Formula & Space group & System & measured & Method & Remark & ε$_s$ \\
\hline
AgAuCr2Se4 & P-6m2 & - & - & r2SCAN and PBEsol+U & - & 12.4 \\
Cs$_2$PtC$_2$ & P-3m1, trigonal & - & - & r2SCAN & - & 13.5 \\
ordered W$_{0.75}$Mo$_{0.25}$Se$_{0.5}$S$_{1.5}$ & P-6m2, hexagonal & - & - & r2SCAN and r2SCAN+rVV10 & - & 11.4 \\
Ga2TeS2 & I41md & - & - & r2SCAN & - & 8.4 \\
ordered K$_{0.5}$Rb$_{0.5}$TlO & Cm, monoclinic & -1.6% (010) biaxial strain & - & r2SCAN+D3(BJ) & - & 9.4 \\
beta-Li$_3$PO$_4$ & - & - & - & r2SCAN & - & 5.3 \\
Ca$_3$Al$_2$As$_4$ & C2/c, monoclinic & - & - & r2SCAN & - & 17.7 \\
Cs5Nb2S4Br9 & Immm & - & - & r2SCAN and r2SCAN+rVV10 & - & 5.9 \\
Ca$_6$AlN$_5$ & P6$_3$/mcm, hexagonal & - & - & r2SCAN & - & 13.6 \\
Ga5P3As2 & Cm & - & - & PBEsol & doubtful & 13.7 \\
BaLa2PdO5 & P4/mbm & - & - & r2SCAN & - & 29.3 \\
PtAlTaO6 & P42nm & - & - & r2SCAN & - & 16.1 \\
In$_2$Te$_5$ & I4/m, tetragonal & - & - & r2SCAN and r2SCAN+rVV10 & - & 21.4 \\
NaLiS & P4$_2$/mmc, tetragonal & - & - & PBEsol & - & 13.3 \\
K2NiF4-type Ba$_2$ZrO$_4$ & - & - & - & PBEsol & - & 46.3 \\
Na$_2$Mg$_2$FeH$_8$ & Pbam, orthorhombic & - & - & r2SCAN & - & 9.6 \\
AgAlO2 & P63/mmc & - & - & r2SCAN & - & 10.0 \\
Cs$_2$PbZn$_2$Se$_4$ & C2/m, monoclinic & - & - & r2SCAN & - & 17.2 \\
Sr$_5$MgSe$_6$ & C2/m, monoclinic & - & - & PBEsol & - & 15.3 \\
LaYIn$_2$Se$_4$ & P2/m, monoclinic & - & - & r2SCAN and r2SCAN+rVV10 & - & 31.0 \\
Gd$_2$W$_4$O$_{15}$ & P-1, triclinic & - & - & r2SCAN+U+rVV10, with HSE06's ε∞ & - & 12.2 \\
CsLi(NH2)2 & P6222 & - & - & r2SCAN & - & 12.1 \\
Na$_2$YScTe$_4$ & P2/m, monoclinic & - & - & PBEsol+D3(BJ)-ATM & doubtful & 17.0 \\
β-HgCrO$_4$ & - & - & - & r2SCAN & - & 10.4 \\
B$_2$P$_2$O$_7$F$_2$ & P3, trigonal & - & - & r2SCAN & - & 4.4 \\
Sr$_6$ZrO$_8$ & Fm-3m, cubic & - & - & r2SCAN+D3(BJ) & - & 13.3 \\
SrPbSn$_2$O$_6$ & R3, rhombohedral & uniaxial [0001] strain of -0.8% & - & PBEsol & - & 15.1 \\
ZnPbF$_6$ & R-3, rhombohedral & - & - & PBEsol & - & 7.6 \\
K$_2$PtS$_2$ & Cmc2$_1$, orthorhombic & - & - & r2SCAN & - & 8.2 \\
cristobalite-type BAsO$_4$ & - & - & - & r2SCAN & - & 5.4 \\
scheelite-type BaMoO$_4$ & - & - & static permittivity 8.6 (polycrystal, microwave dielectric measurement) & RPBE & - & 12.6 \\
Nd$_3$UO$_6$Cl$_3$ & P6$_3$/m, hexagonal & - & - & r2SCAN & - & 20.5 \\